Laboratory data

Researchers measured Ho2Pd2Pb (P4/mbm, 10 atoms per cell, polycrystal, powder XRD) and found that its unit cell volume is 217 Å³. When Ni(OH)2 (theophrastite, P-3m1, Z = 1) is measured, the unit cell volume is 39.12 Å³. Researchers measured Ca (cubic, Fm-3m, 4 atoms per cell) and found that its unit cell volume is 173.4 Å³. Researchers measured KDyP4O12 (C2/c, 72 atoms per cell, diffraction) and found that its unit cell volume is 939.6 Å³. When Sb2AsS2 (C2/m, 20 atoms per cell, diffraction) is measured, the unit cell volume is 480.8 Å³. Researchers measured Sm3Si2ClO8 (Pnma, 56 atoms per cell, diffraction) and found that its unit cell volume is 791.9 Å³. When Ta (Im-3m, 2 atoms per cell, diffraction) is measured, the unit cell volume is 36.02 Å³. When Cu2MnSiS4 (Pmn21, 16 atoms per cell, 2 K, neutron powder diffraction) is measured, the unit cell volume is 298.9 Å³. When Gd4GeI6 (C2/c, Z = 8, 293 K, diffraction) is measured, the unit cell volume is 3135 Å³. Researchers measured BiPd (Cmc21, 32 atoms per cell, diffraction) and found that its unit cell volume is 668.7 Å³. When Pu3Pb (Pm-3m, Z = 1, diffraction) is measured, the unit cell volume is 106.3 Å³. Researchers measured Sb (rhombohedral, R-3m, 6 atoms per cell, hexagonal axes) and found that its unit cell volume is 181.1 Å³. Researchers measured LiH4C3O2 (P-1, Z = 8, 120 K, diffraction) and found that its unit cell volume is 721.1 Å³. When TbSnPd2 (Fm-3m, 16 atoms per cell, diffraction) is measured, the unit cell volume is 305.6 Å³. Researchers measured Cs2Ga6Ge3Te14 (P-3m1, Z = 1, 293 K, diffraction) and found that its unit cell volume is 840.8 Å³. When PrInAu2 (Heusler type, Fm-3m, Z = 4, 298 K, cubic cell doubled relative to CsCl cell) is measured, the unit cell volume is 351.1 Å³.